At the r2SCAN+rVV10 with HSE06 band edges level, the ferroelectric orthorhombic HfO2(100)/ScN(100) interface shows a valence band offset of HfO2 with respect to ScN of -2.68 eV and a conduction band offset of HfO2 with respect to ScN of 2.44 eV. According to DFT (r2SCAN), Ni replacing Ru (Ni_{Ru}) (site 3 of 7) in Ru7Ir5 in P3m1 (4.76% Ni) has a D(E) averaged from about 0.4 eV below to about 0.4 eV above EF of 0.871 states/eV per atom. According to HSE06+D3, Rb2AgPS4 in P-1 has a calculated energy band gap of 3.66 eV. As measured, it has a band gap of 2.6 eV (298 K, diffuse reflectance). According to hybrid DFT (HSE06), AuAlTiSe4 in I-4 has an average volume per atom of 25.8 A^3/atom. At the hybrid DFT (HSE06) level, MgBi2O6 in P42/mnm (+2% uniaxial strain along [001]) shows a calculated Eg^dir of 0.904 eV. Experimentally, MgBi2O6 (P42/mnm) has a band gap of 1.8 eV (approximate, n-type conducting). According to DFT (r2SCAN), Si(SeO3)2 in P21/c (at 300 K) has a median phonon mean free path for heat conduction of 64 nm, a κ-weighted median phonon speed of 3.1 km/s and a τ_median of heat-conducting phonons of 18 ps. According to DFT (r2SCAN), LuCuO2 in R-3m (at 300 K) has a frequency at which the normalised accumulated lattice thermal conductivity for 100 nm crystallites reaches 50% of 67 1/cm and a frequency at which the normalised accumulated lattice thermal conductivity for 100 nm crystallites reaches 90% of 172 1/cm. At the PBEsol+DMFT at 600 K with a fixed double counting level, FePd4Pt5 in Cmmm shows a magnetic-ion PDOS normalized to the total DOS at the poorer DMFT gap edge (0 when the gap is absent or determined by a wide band) of 0.00 %. At the DFT (r2SCAN) level, the Hf–vacancy complex (Hf_{Si}–Va_{Si}) in β-silicon nitride (remark: the host may rearrange around Hf_Si–v_Si(-2); Hf_Si–v_Si(-4) may not be converged; Hf_Si–v_Si can rearrange into a lower defect) shows a trap level Et − Ev (−2/−4) of 2.12 eV. At the r2SCANh level, MoPt in Pmma shows a ΔEf of -0.36 eV atom⁻¹. According to hybrid DFT (HSE06), ordered KI0.5Br1.5 in C2/m (remark: doubtful: it includes the strain energy of another functional's geometry) has a ΔH_mix relative to KBr2 (C2/m) and KI2 (C2/m) of -79.14 meV atom⁻¹. At the DFT (r2SCAN) level, ordered SrIn0.8Ga0.2 in P4/mmm shows a number of 5s electrons per indium atom in filled states of 1.6, a centre of gravity of the occupied In 5s states with respect to the Fermi energy of -5.17 eV, a number of 5p electrons per indium atom in filled states of 2.6, a centre of gravity of the occupied In 5p states with respect to the Fermi energy of -1.22 eV, a number of 4s electrons per gallium atom in filled states of 1.7 and a centre of gravity of the occupied Ga 4s states with respect to the Fermi energy of -5.68 eV.